Formula; Space group; System; Method; Result; experiment
AlSiO3; P-31m; at 600 K; DFT-r2SCAN; "lattice thermal conductivity 24 W m⁻¹ K⁻¹; isotopically pure lattice thermal conductivity 24 W m⁻¹ K⁻¹; phonon thermal conductivity for a grain size of 100 nm 15 W m⁻¹ K⁻¹; thermal diffusivity due to phonons 7.3 mm²/s; isochoric heat capacity per unit volume 3.34 MJ/(m³ K); heat-capacity-weighted anharmonic phonon linewidth as a percentage of frequency 1.4"; -
Ca4CeN4; C2/m; at 600 K; DFT-r2SCAN; "phonon thermal conductivity along the a axis 2.0 W m⁻¹ K⁻¹; b-axis lattice thermal conductivity 3.1 W m⁻¹ K⁻¹; c-axis lattice thermal conductivity 2.0 W m⁻¹ K⁻¹"; -
Cu2MnGeSe4; Pmn21; absolute temperature 300 K; DFT-r2SCAN; "lattice thermal conductivity 3.7 W m⁻¹ K⁻¹; isotopically pure lattice thermal conductivity 3.7 W m⁻¹ K⁻¹; phonon thermal conductivity for a grain size of 100 nm 1.9 W m⁻¹ K⁻¹; thermal diffusivity due to phonons 2.1 mm²/s; isochoric heat capacity per unit volume 1.76 MJ/(m³ K); heat-capacity-weighted anharmonic phonon linewidth as a percentage of frequency 2.6"; -
LiInGeO4; Pnma; absolute temperature 300 K; DFT-r2SCAN; "lattice thermal conductivity 3.2 W m⁻¹ K⁻¹; isotopically pure lattice thermal conductivity 3.2 W m⁻¹ K⁻¹; phonon thermal conductivity for a grain size of 100 nm 2.4 W m⁻¹ K⁻¹; thermal diffusivity due to phonons 1.2 mm²/s; isochoric heat capacity per unit volume 2.68 MJ/(m³ K); heat-capacity-weighted anharmonic phonon linewidth as a percentage of frequency 6.0"; -
Ca3As2P; P-62m; at 300 K; r2SCAN+rVV10; "phonon thermal conductivity along the a axis 4.5 W m⁻¹ K⁻¹; b-axis lattice thermal conductivity 4.5 W m⁻¹ K⁻¹; c-axis lattice thermal conductivity 5.3 W m⁻¹ K⁻¹"; -
La3InS6; P21212; at 300 K; DFT-r2SCAN; "lattice thermal conductivity 1.6 W m⁻¹ K⁻¹; isotopically pure lattice thermal conductivity 1.6 W m⁻¹ K⁻¹; phonon thermal conductivity for a grain size of 100 nm 1.3 W m⁻¹ K⁻¹; thermal diffusivity due to phonons 0.98 mm²/s; isochoric heat capacity per unit volume 1.59 MJ/(m³ K); heat-capacity-weighted anharmonic phonon linewidth as a percentage of frequency 2.4"; -
Cr2O(PO4); C2/c; absolute temperature 300 K; r2SCAN+U; "phonon thermal conductivity along the a axis 9.5 W m⁻¹ K⁻¹; b-axis lattice thermal conductivity 5.0 W m⁻¹ K⁻¹; c-axis lattice thermal conductivity 6.3 W m⁻¹ K⁻¹"; -
quicklime (CaO); P63/mmc; absolute temperature 300 K; DFT-r2SCAN; "lattice thermal conductivity 43 W m⁻¹ K⁻¹; isotopically pure lattice thermal conductivity 44 W m⁻¹ K⁻¹; phonon thermal conductivity for a grain size of 100 nm 22 W m⁻¹ K⁻¹; thermal diffusivity due to phonons 20 mm²/s; isochoric heat capacity per unit volume 2.10 MJ/(m³ K); heat-capacity-weighted anharmonic phonon linewidth as a percentage of frequency 1.1"; CaO (Fm-3m): thermal conductivity = 30 W/(m K) (300 K)